{"formula": "TmIr3B2", "sg": "P6/mmm, #191", "xc": "r2SCAN+SOC", "remark": "The undoped crystal's own electrons and holes change the coefficient by 10 μV/K or more up to 10²¹ per cm³ at 300 K, up to 10²¹ at 600 K and up to 10²¹ at 900 K, and the second set's often at heavier doping and lower temperature too. Those values, of which some even have their sign reversed, hang on the overlap, and on giving electrons and holes the same relaxation time. r2SCAN can close a real gap. In the DFT code and without spin-orbit coupling, HSE06 gives these bands no gap", "undoped Seebeck coefficient at 300 K in the density-of-states scattering model [μV K⁻¹]": -11, "undoped Seebeck coefficient at 600 K in the density-of-states scattering model [μV K⁻¹]": -16, "undoped Seebeck coefficient at 900 K in the density-of-states scattering model [μV K⁻¹]": -25}
{"formula": "rhombohedral molybdenum disulphide", "case": "uniaxial [1-100] strain of +1%", "lab value": "unstrained MoS2 (R3m): volume = 17.73 Å³/atom (diffraction)", "xc": "PET-MAD-S 1.6+D3(BJ) (machine-learned potential)", "volume [Å³/atom]": 18}
{"formula": "Gd4Te3Se4", "sg": "C2/m", "xc": "r2SCAN+rVV10 shifted to the HSE06 gap", "calculated E_onset − Eg [eV]": 0.14, "direct optical absorption onset E_onset at 10 μm⁻¹ [eV]": 2.70, "α_dir(589 nm) [per μm]": 0.00, "maximum theoretical PV efficiency for a 0.5-micrometer-thick absorber (direct absorption only) [%]": 16.2}
{"formula": "CaFeS2O8", "sg": "C2/m, #12", "xc": "AM05", "calculated band gap Eg [eV]": 0.0}
{"formula": "Ti5Pt2C4", "sg": "R-3m", "xc": "r²SCAN", "modulus of rigidity [GPa]": 124, "elastic modulus (E) [GPa]": 315}
{"formula": "Nb2Cr3Ga", "sg": "R-3m, #166", "xc": "r²SCAN", "distance between nearest chromium atoms [Å]": 2.40, "NN Cr–Ga separation [Å]": 2.52, "NN Nb–Ga separation [Å]": 2.83}
{"formula": "Hf2VGe2", "sg": "P4/mbm", "xc": "r²SCAN", "magnetic moment per atom [μ_B/atom]": 0.0}
{"formula": "Cu2Cd3Cl8", "sg": "C2/m, #12", "xc": "r2SCAN+rVV10", "electric field gradient Vzz at Cu [×10²¹ V/m²]": 9.40, "electric field gradient asymmetry η at the copper nucleus": 0.01, "Cu quadrupolar coupling constant CQ (absolute value) [MHz]": 50.0, "position of the highest-frequency peak in the copper NQR spectrum [MHz]": 25.0}
{"formula": "MgRu4Sn3", "sg": "I4/mmm", "xc": "r²SCAN", "ε2 at 3 eV excluding the intraband (Drude) term": 9.8, "ε2 at 5 eV excluding the intraband (Drude) term": 7.5}
{"formula": "RbAg2IrBr8", "sg": "P-1", "xc": "HSE06", "calculated band gap Eg [eV]": 0.0}
{"formula": "PdCrF6", "sg": "R-3, #148", "xc": "r2SCAN+SOC", "MAE per unit volume [MJ/m³]": 0.27, "magneto-crystalline anisotropy energy E_MCA [meV per magnetic atom]": 0.082}
{"formula": "Mn4P6ON12", "sg": "I-43m, #217", "xc": "r²SCAN", "constant-volume specific heat capacity at 298 K [J/g·K]": 0.580}
{"formula": "AgHg2AlTe4", "sg": "I-42m, #121", "case": "temperature: 600, bands: hse06, carriers: holes, doping: 19", "xc": "strained cells' levels (r2SCAN, without spin-orbit coupling)", "DP constant for holes [eV]": 2.4}
{"formula": "B0.39Al0.35Si0.26Ox glass", "xc": "r2SCAN+rVV10", "remark": "a learned potential made the glass", "density (d) [g cm⁻³]": 2.286, "elastic modulus (E) [GPa]": 59.131, "mean cation coordination number": 3.692, "average nearest-neighbor bond length [Å]": 1.602, "energy of formation from the elements [eV per atom]": -2.839}
{"formula": "CaIn2P2", "sg": "P63/mmc", "case": "(10-11) surface, ending in half a plane of CaIn2 over In, from the bulk band edges", "xc": "HSE06", "valence band maximum below the vacuum level [eV]": 3.0}
{"formula": "Ca2P2S6", "sg": "P21/c, #14", "case": "As_S center, atomic position 4e: 0.27, 0.69, 0.95", "xc": "r2SCAN with HSE06 band edges", "(1-/0) defect level above the top of the valence band [eV]": 1.83, "(1-/0) defect level below the bottom of the conduction band [eV]": 2.40}